Computed values

crystal & space group & case & functional & result & measured \\
\hline
wurtzite AlP & P63mc & - & DFT (PBEsol) & entropy at 298.15 K 42.98 J/(mol K) & AlP (zincblende, F-43m): standard entropy = 47.3 J/(mol K) (298.15 K) \\
L12 Cu3Pd & #221 & - & DFT (PBEsol) & mean linear expansion coefficient α at 300 K 12.59 ppm/°C; thermodynamic Grüneisen parameter γth at 300 K 2.064; isobaric heat capacity at 300 K 97.40 J/(mol K); entropy at 298.15 K 130.80 J/(mol K) & - \\
ZnLa & #221 & - & DFT (PBEsol) & mean linear expansion coefficient α at 300 K 11.43 ppm/°C; thermodynamic Grüneisen parameter γth at 300 K 1.096; isobaric heat capacity at 300 K 50.96 J/(mol K); entropy at 298.15 K 95.94 J/(mol K) & - \\
CdTe (cadmium(II) telluride) & - & - & DFT (PBEsol) & mean linear expansion coefficient α at 300 K 5.444 ppm/°C; thermodynamic Grüneisen parameter γth at 300 K 0.576; isobaric heat capacity at 300 K 48.84 J/(mol K); entropy at 298.15 K 94.88 J/(mol K) & linear thermal expansion coefficient = 5 10⁻⁶/K (298 K, approximate value), Grüneisen parameter = 0.52 (high-temperature value, thermal expansion), heat capacity = 50.4 J/(mol K) (cubic), standard entropy = 100.4 J/(mol K) (298 K) \\
B1 yttrium monosulphide (YS) & - & at 0.5 GPa & DFT (PBEsol) & mean linear expansion coefficient α at 300 K 10.53 ppm/°C; thermodynamic Grüneisen parameter γth at 300 K 1.774; isobaric heat capacity at 300 K 46.88 J/(mol K); entropy at 298.15 K 59.34 J/(mol K) & - \\
half-Heusler hafnium nickel stannide (HfNiSn) & #216 & - & PET-OMAD-S (machine-learned potential) & mean linear expansion coefficient α at 300 K 8.387 ppm/°C; thermodynamic Grüneisen parameter γth at 300 K 1.462; isobaric heat capacity at 300 K 71.70 J/(mol K); entropy at 298.15 K 101.76 J/(mol K) & - \\
Sc2AlN3 & I4/mmm & - & PET-OMAD-S (machine-learned potential) & entropy at 298.15 K 91.92 J/(mol K) & - \\
Ba2NCl & #166 & - & DFT-LDA & entropy at 298.15 K 159.68 J/(mol K) & - \\
PdIr & #123 & - & DFT (PBEsol) & mean linear expansion coefficient α at 300 K 8.211 ppm/°C; thermodynamic Grüneisen parameter γth at 300 K 2.517; isobaric heat capacity at 300 K 50.26 J/(mol K); entropy at 298.15 K 71.34 J/(mol K) & - \\
Rh3H8 & Pm-3m & - & a learned potential, harmonic, on a structure that the potential relaxed and DFT didn't & upper-to-lower edge frequency ratio of the lowest phonon band gap (machine-learning potential, 1 if no gap) 2.47; vibrational zero-point energy calculated with a machine learning force field 143.4 meV per atom; vibrational entropy at 298 K from a machine-learning potential 116 J/(mol K) & - \\
Fe2K3O8 & #166 & double counting: following, kelvin: 600 & PBEsol+DMFT at 600 K & minimum of the magnetic-ion character at the VBM and at the CBM (DMFT, 0 if gapless or if the gap is set by a wide band) 0.0 %; electronic heat capacity coefficient by DMFT 90 mJ/(mol K²) & - \\
zinc-blende AlAs & F-43m & - & DFT (PBE) & mean linear expansion coefficient α at 300 K 4.754 ppm/°C; thermodynamic Grüneisen parameter γth at 300 K 0.614; isobaric heat capacity at 300 K 44.48 J/(mol K); entropy at 298.15 K 55.50 J/(mol K) & linear thermal expansion coefficient = 5.2 10⁻⁶/K (sphalerite, 300 to 1100 K, mean, from lattice parameter data), Grüneisen parameter = 0.66 (high-temperature value, thermal expansion), heat capacity = 43.2 J/(mol K) (300 K, handbook value), standard entropy = 60.2 J/(mol K) (cubic, 298 K) \\
chalcopyrite silver aluminum disulfide (AgAlS2) & - & - & PET-OMAD-S (machine-learned potential) & lowest zone-center optical phonon frequency (negative if imaginary) 34.91 cm-1; mean linear expansion coefficient α at 300 K 4.063 ppm/°C; thermodynamic Grüneisen parameter γth at 300 K 0.492; isobaric heat capacity at 300 K 88.16 J/(mol K); entropy at 298.15 K 126.28 J/(mol K) & - \\
MoMn2B & Cmcm & - & a learned potential, quasi-harmonic to first order, at constant pressure, on a structure that the potential relaxed and DFT didn't & heat capacity at constant pressure at 300 K by a learned potential 82.8 J/(mol K) & - \\
CrLi2O3 & #71 & - & r2SCAN+U, harmonic & ratio of upper to lower edge of the lowest phonon band gap (r2SCAN+U, 1 if no gap) 1; r2SCAN+U ZPE 73.7 meV per atom; r2SCAN+U vibrational entropy S_vib at 298 K 87.0 J/(mol K); harmonic lattice specific heat at T = 298 K at the r²SCAN+U level 109.8 J/(mol K) & - \\
Ca2TiGeO6 & R-3 & - & PBEsol, harmonic, at constant volume & vibrational heat capacity at 298 K from PBEsol harmonic phonon calculations 194 J/(mol K) & - \\